DFT results

In the lab, C (diamond, Fd-3m) at ambient pressure shows a static permittivity of 5.7 (dc). C in Fd-3m (P = 2 GPa) was studied in PBEsol, where its static dielectric constant κ equals 6.
ScGaAl2N4 in Pm (+2.25% strain along [010], no Poisson relaxation) was studied in PBEsol, where its static dielectric constant κ equals 11.
Within r2SCAN, ScAlCO in P-3m1 is found to have a static dielectric constant κ of 21.
Measurements on unstrained PbTiO3 (P4mm) find a static permittivity of 190 (ceramic, bulk). tetragonal PbTiO3 (+2.4% uniaxial strain parallel to [110]) was studied in PBEsol (remark: doubtful), where its static dielectric constant κ equals 202.
In experiments on unstrained SrTiO3 (Pm-3m), the static permittivity is 300 (microwave). tausonite (SrTiO3) (in the unit cell of CaTiO3) was studied in PBE, where its static dielectric constant κ equals 828.
Ba2ZrTiO6 in Fm-3m was studied in PBE, where its static dielectric constant κ equals 394.
BaCu2S2 in P-3m1 was studied in r2SCAN+rVV10, where its static dielectric constant κ equals 14.
Experiment gives unstrained WSe2 (P63/mmc) a static permittivity of 16 (in the basal plane). Within PBE+D3(BJ), 2H-WSe2 in P63/mmc (-1.6% biaxial strain in the (0001) plane) is found to have a static dielectric constant κ of 13.
Within r2SCAN, K2NiF4-type K2MgF4 is found to have a static dielectric constant κ of 6.
MgGaF5 in C2221 was studied in r2SCAN+rVV10, where its static dielectric constant κ equals 6.
ScOCl in Pmmn was studied in r2SCAN+rVV10, where its static dielectric constant κ equals 9.
ordered W0.5Mo0.5S2 in P-6m2 was studied in PBE+D3(BJ), where its static dielectric constant κ equals 12.
Within PBEsol, ordered ZnS0.6Se0.4 in R3m (P = 1 GPa) is found to have a static dielectric constant κ of 9.
Within r2SCAN, AgLuTe2 in R-3m is found to have a static dielectric constant κ of 27.
In experiments on BaO2 (I4/mmm), the static permittivity is 10.7 (298 K, at 2 MHz). Within PBE, tetragonal BaO2 in I4/mmm is found to have a static dielectric constant κ of 18.
Measurements on Hf0.5Zr0.5O2 (ferroelectric orthorhombic, Pca21) find a static permittivity of 40 (film, 10 nm, C-V measurement). ordered Hf0.5Zr0.5O2 in I-4m2 was studied in LDA, where its static dielectric constant κ equals 13.
Within PBEsol, HYO2 in Pmn21 is found to have a static dielectric constant κ of 13.
La2AsO4(N3) in P-1 was studied in r2SCAN+rVV10, where its static dielectric constant κ equals 12.
As measured, TeO2 (P41212) has a static permittivity of 23.4 (single crystal, 298 K). TeO2 in P21 was studied in r2SCAN+rVV10, where its static dielectric constant κ equals 16.
In the lab, unstrained BN (phase not stated) shows a static permittivity of 4.15 (283 K, at 1 MHz). w-BN in P63mc (+0.5% biaxial strain in the (10-10) plane) was studied in PBEsol, where its static dielectric constant κ equals 7.
Within PBEsol, ordered Na0.75Li0.25Br in P-43m is found to have a static dielectric constant κ of 4.
Within PBE, ordered Ga0.5Sc0.5N in P3m1 is found to have a static dielectric constant κ of 13.
ScCu2InO4 in C2/m (+1% uniaxial strain parallel to [001]) was studied in PBEsol (remark: doubtful), where its static dielectric constant κ equals 11.
Within PBEsol, CsRb3H4 in Pm-3m is found to have a static dielectric constant κ of 10.